Simulation summary

At the r2SCAN level, Y2ScIn2 in Immm shows a volume of 27.7 Å³ per atom.
At the PBEsol+D3 level, substitutional Se on the P site (site 2 of 4) in a sheet of SiP2 (substitution level 1/32) (remark: doubtful) shows a work function of 4.34 eV.
At the r2SCAN level, tetragonal Ta3VMo2 in #123 shows a density of 13.30 g/cm³, a mean distance to the nearest neighbour of 2.764 Å, a lattice constant a of 3.201 Å, a lattice constant c of 9.574 Å and a mean distance from the V site to its 8 nearest neighbours of 2.762 Å.
At the HSE06 level, orthorhombic SrS3 in #41 shows a lowest optical phonon at the zone centre (negative if imaginary) of 13.26 cm⁻¹.
At the r2SCAN level, TiPdCuSn in F-43m shows a states at the Fermi level of 0.48 per eV per atom.
At the r2SCAN level, monoclinic Sr4InP in #15 shows a bulk modulus of 22 GPa.
According to r2SCAN, cubic Yb4Rh7Ge6 in #229 has a nearest neighbours (Rh–Ge) of 2.55 Å and a nearest neighbours (Yb–Rh) of 2.94 Å.
At the r2SCAN level, hexagonal Zr4AsN3 in #194 shows a states at the Fermi level per eV per atom of its element (Zr 4d) of 0.29, a states at the Fermi level per eV per atom of its element (As 4s) of 0.009, a states at the Fermi level per eV per atom of its element (As 4p) of 0.085 and a states at the Fermi level per eV per atom of its element (N 2p) of 0.055.
According to r2SCAN, orthorhombic RbAgSnBi2 in #62 has a density of 7.13 g/cm³, an energy above competing phases of 52 meV/atom, a cohesive energy of 2.45 eV/atom and a states at Fermi level of 0.15 per eV per atom.
At the r2SCAN+rVV10 with HSE06 band edges level, substitutional Al on the Zn site in tetragonal ZnBr2 in #142 shows a transition level above valence band (+1/-1) of 3.60 eV and a transition level below conduction band (+1/-1) of 0.91 eV.
At the r2SCAN level, cubic perovskite BaBiO3 shows a mean Bader charge (Ba) of 1.62 e, a mean Bader charge (Bi) of 2.24 e and a mean Bader charge (O) of -1.28 e.
According to rVV10, monoclinic LiSO3F in #12 (under biaxial strain of -0.75% in the (001) plane) has a volume of 12.5 Å³ per atom. In experiments on unstrained LiSO3F (C2/m), the volume is 13.50 Å³/atom (diffraction).
According to HSE06, rhombohedral Ag3PdCl8 in #166 has a sizes of the largest moments within atomic spheres (Ag) of 0.19 μB and a sizes of the largest moments within atomic spheres (Cl) of 0.15 μB.
At the r2SCAN level, hexagonal Y2RhSi3 in #191 shows a shear modulus of 68.9 GPa, a Young's modulus of 171 GPa, a Poisson ratio of 0.24, a density of 5.27 g/cm³, a hydrostatic bulk modulus of 103 GPa and a universal anisotropy index of 0.49.
According to HSE06, hexagonal TmCuPb in #186 has a undoped Seebeck coefficient (a, 300 K) of -10 μV/K, a undoped Seebeck coefficient (a, 600 K) of -19 μV/K, a undoped Seebeck coefficient (a, 900 K) of -27 μV/K, a undoped Seebeck coefficient (c, 300 K) of -9 μV/K, a undoped Seebeck coefficient (c, 600 K) of -17 μV/K and a undoped Seebeck coefficient (c, 900 K) of -23 μV/K.
At the r2SCAN level, orthorhombic RbY2Cu3S5 in #63 shows a hole mass (along c) of 1.3 m_e, a hole mass (along a) of 1.4 m_e and a hole mass (along b) of 3.4 m_e.
According to r2SCAN, hexagonal Y3Mg4 in #176 has a site moments (Y) of 0.05 μB.
According to r2SCAN+rVV10, the trigonal GeO2(10-11)/cubic In2O3(100) interface has a shortest distance across of 1.70 Å.
According to r2SCAN, CsCl-type TiRu has a plasma frequency of 4.75 eV, a rms Fermi velocity of 7.41 ×10⁵ m/s and a resistivity times mean free path of 16.4 ×10⁻¹⁶ Ω m².
According to HSE06+BSE, tetragonal YLuNbAsO8 in #119 (remark: doubtful) has a binding energy of the lowest direct exciton of 0.869 eV, an energy of the lowest bright exciton of 5.134 eV and a refractive index at 589 nm with excitons of 1.985.
At the r2SCAN level, orthorhombic Sr2Ga2Bi in #65 shows a lattice constant a of 4.311 Å, a lattice constant b of 14.92 Å, a lattice constant c of 4.579 Å, a density of 5.907 g/cm³, a mean distance to the nearest neighbour of 2.967 Å and a shortest distance from Bi to its first shell of neighbours of 3.129 Å.
At the PET-OMAD-S (machine-learned potential) level, tetragonal SbAsO4 in #88 shows a lowest optical phonon at the zone centre (negative if imaginary) of -53.01 cm⁻¹.
According to r2SCAN+U, tetragonal MnCrGeO6 in #102 (absolute temperature 600 K) has a lattice thermal conductivity (a) of 10 W/(m K), a lattice thermal conductivity (b) of 10 W/(m K) and a lattice thermal conductivity (c) of 12 W/(m K).
According to r2SCAN + spin-orbit coupling, tetragonal TlAgI2 in #140 has a undoped Seebeck coefficient (900 K) of -569 μV/K.